DFT results

Within optB88-vdW, Co1 In2 O4 [Fd-3m] is found to have a maximum atom-resolved spin moment of 2.614 μ_B.

Ag1 C1 Ir1 Y2 [P4/mmm] was studied in r2SCAN, where its second-order elastic constant C11 equals 212 GPa, its second-order elastic constant C12 equals 38.9 GPa, its second-order elastic constant C13 equals 58.0 GPa, its second-order elastic constant C33 equals 444 GPa, its second-order elastic constant C44 equals 40.9 GPa and its second-order elastic constant C66 equals 40.0 GPa.

Within r2SCAN, Rh5Be6Zn [Immm] is found to have an intraband plasma frequency of 5.00 eV, a r.m.s. Fermi speed of 6.63 ×10⁵ m/s, a figure of merit ρ0λ of 14.1 ×10⁻¹⁶ Ω m², a minimum plasma energy ħω_p of 4.54 eV, an ωp,max of 5.77 eV and a ρλ product along the best axis of 11.9 ×10⁻¹⁶ Ω m².

The (010) surface plane of Ag1 Co1 F6 [P-1] (terminated by F over F and F) was studied in r2SCAN+U+rVV10, where its Co magnetic moment (topmost sites, within atomic spheres) equals 2.93 μ_B.

joegoldsteinite (MnCr2S4) was studied in r2SCAN, where its vibrational contribution to the free energy at 50 K equals 45 meV atom⁻¹, its vibrational contribution to the free energy at 100 K equals 44 meV atom⁻¹, its vibrational contribution to the free energy at 200 K equals 32 meV atom⁻¹, its vibrational contribution to the free energy at 298 K equals 11 meV atom⁻¹, its vibrational contribution to the free energy at 600 K equals -93 meV atom⁻¹ and its vibrational contribution to the free energy at 1000 K equals -290 meV atom⁻¹.

Within rVV10, C2H8FN4O4P [Cc] (uniaxial [001] strain of -1.6%) is found to have an average volume per atom of 9.3 Å^3/atom. Experimentally, unstrained C2H8FN4O4P (Cc) has a volume of 9.40 Å³/atom (120 K, diffraction).

A random alloy of Mo0.75Zr0.25Se2 [R3m] was studied in r2SCAN+rVV10, where its formation energy equals -0.85 eV/atom.

ZnIn2Te3S [P1] (at 300 K) was studied in r2SCAN+rVV10, where its cubic force at classical thermal amplitudes (% of harmonic) equals 21, its 100 × τ_4ph⁻¹/τ_total⁻¹ for heat-carrying modes equals 12 and its coherences' conductivity κC as a percentage of total lattice thermal conductivity equals 1.

Within r2SCAN+rVV10, Ac3ONSe2 [C2/m] is found to have a mean atoms-in-molecules (AIM) charge on Ac of 2.03 e, a mean atoms-in-molecules (AIM) charge on O of -1.45 e, a mean atoms-in-molecules (AIM) charge on N of -1.85 e and a mean atoms-in-molecules (AIM) charge on Se of -1.40 e.

Within LDA, neutral antisite Si on the C sublattice (site 4 of 6) in ordered Ge2.5Si1.5C3 [P1] (28-atom supercell, elemental reference states) (remark: doubtful: it includes the strain energy of another functional's geometry) is found to have a formation enthalpy of 0.83 eV.

Within r2SCAN, YPd9Ga2 [P4/mmm] is found to have an average Bader volume of Y of 13.0 Å³, an average Bader volume of Pd of 16.6 Å³ and an average Bader volume of Ga of 12.1 Å³.

Within r2SCAN, Y3Ni3Zn8 [Immm] is found to have a real permittivity ε′ at 633 nm of -11 and an ε2 at 633 nm of 18.

Within r2SCAN+rVV10, Rb2Ce2VSe6 [C2/m] is found to have a Ce magnetic moment of 0.37 μ_B and a V magnetic moment of 2.21 μ_B.

Within HSE06, F8 La1 Na2 Tl1 [Pmmm] is found to have a computed VBM–CBM gap of 5.01 eV.

Ir4 Sc1 Sn6 [I-42m] was studied in r2SCAN, where its formation energy equals -0.38 eV/atom.

Li on Sr's site in Sr5SeS4 [C2/m] (site 4i at 0.4 0 0.6) was studied in r2SCAN+rVV10 with HSE06 band edges, where its ZPL (e⁻ capture at q = 0) equals 2.62 eV, its reorganization energy for electron capture by the q = 0 defect equals 0.53 eV, its mean phonon energy ħω for electron capture at q = 0 equals 21 meV, its HR factor S, lower limit (e⁻ capture, charge state 0) equals 25.1, its classical ΔEb for nonradiative electron capture at charge 0 equals 2.05 eV and its emission peak energy for radiative electron capture in charge state 0 equals 2.09 eV.